DFT results

scandium oxyfluoride (Imma, no. 74) by DFT-r2SCAN → computed VBM–CBM gap 4.60 eV
Cu2SiSe3 (Imm2, no. 44) by DFT-HSE06 → computed VBM–CBM gap 0.63 eV
Cs4BiMgCl3 (P4/nmm, no. 129) by r²SCAN+rVV10 → computed VBM–CBM gap 0.90 eV
high-pressure clinoenstatite (MgSiO3) (C2/c) by r²SCAN0 → computed VBM–CBM gap 8.06 eV; vs lab value: MgSiO3 (enstatite, Pbca): band gap 8.8 eV (300 K, normal-incidence specular reflectance)
Ge9As2Te9 (R3m, no. 160) by DFT-HSE06 → computed VBM–CBM gap 0.00 eV
HfTe (P-6m2, no. 187) by DFT-r2SCAN → computed VBM–CBM gap 0.00 eV
cesium hexafluorogermanate (Fm-3m, no. 225) by DFT-HSE06 → computed VBM–CBM gap 8.71 eV
ordered Mg0.5Hg0.5S (P-4m2, no. 115), on the lattice of CdHgS2 by GLLB-SC → computed VBM–CBM gap 2.29 eV
monoclinic LiYO2 by DFT-HSE06 → computed VBM–CBM gap 5.86 eV
Bi4O7 (Pna2_1, no. 33) by DFT-HSE06 → computed VBM–CBM gap 2.28 eV; vs lab value: Bi4O7 (P-1): band gap 1.89 eV (optical gap quoted from earlier work)
Hg2PI (I-42d, no. 122) by r²SCAN+rVV10 → computed VBM–CBM gap 0.98 eV
antifluorite sodium selenide, at 1 GPa by DFT-PBE → computed VBM–CBM gap 2.23 eV
PbGe4Se5 (R3m, no. 160) by DFT-HSE06 → computed VBM–CBM gap 0.67 eV
(HF)2(NOF3) (Pm, no. 6) by DFT-HSE06 → computed VBM–CBM gap 7.21 eV
ruthenium diselenide (Pnnm, no. 58) by PBE0 → computed VBM–CBM gap 2.02 eV; vs lab value: RuSe2 (Pa-3): band gap 0.9 eV
Sr2MnO2(BO3) (Ima2, no. 46) by r²SCAN+U → computed VBM–CBM gap 1.11 eV
KBaYF6 (F-43m, no. 216) by DFT-HSE06 → computed VBM–CBM gap 8.12 eV
HfSiO4 (I41/amd) by PBE0@PBE → computed VBM–CBM gap 8.23 eV; vs lab value: HfSiO4 (amorphous): band gap 6.0 eV
calcium chloride iodide (P2_13, no. 198) by DD-RSH-CAM with spin-orbit coupling → computed VBM–CBM gap 6.50 eV
KPb2AcO6 (Pmn2_1, no. 31) by DFT-r2SCAN → computed VBM–CBM gap 0.74 eV
UMnB4 (Cmmm, no. 65) by DFT-PBE → computed VBM–CBM gap 0.00 eV
CaCu5 (P6/mmm, no. 191), on the lattice of SrCu5 by DFT-PBEsol → computed VBM–CBM gap 0.00 eV
Mg2PtGe (P6_3/mmc, no. 194) by r²SCAN+rVV10 → computed VBM–CBM gap 0.00 eV
Rb2MnCl6 (Fm-3m, no. 225) by r²SCAN+U+rVV10 → computed VBM–CBM gap 1.11 eV
BaFeOSI (C2/m, no. 12) by DFT-HSE06 → computed VBM–CBM gap 2.95 eV
wurtzite aluminum nitride (P6_3mc, no. 186), at 1.5 GPa by PBE0@PBE → computed VBM–CBM gap 6.24 eV; vs lab value: AlN (P63mc) at ambient pressure: band gap 6.0 eV (direct)
cesium tellurite (P-3, no. 147) by DFT-HSE06 → computed VBM–CBM gap 4.73 eV
CoNi2Si6 (P-3m1, no. 164), (11-20) surface plane, 5.6 Å film by DFT-PBEsol → computed VBM–CBM gap 0.00 eV
Cs3YF6 (P2_1/c, no. 14) by DFT-r2SCAN → computed VBM–CBM gap 7.09 eV
tetragonal platinum(II) sulfide, -4.5% biaxial strain in the (001) plane, other dimensions held by r²SCAN+rVV10 → computed VBM–CBM gap 0.71 eV; vs lab value: unstrained PtS (P42/mmc): optical gap 0.8 eV (300 K, direct)
NaBiTe2 (R-3m, no. 166) by DFT (LDA) → computed VBM–CBM gap 1.00 eV
YAl(BO3)2 (R-3, no. 148) by GW (G0W0 from r²SCAN) → computed VBM–CBM gap 8.81 eV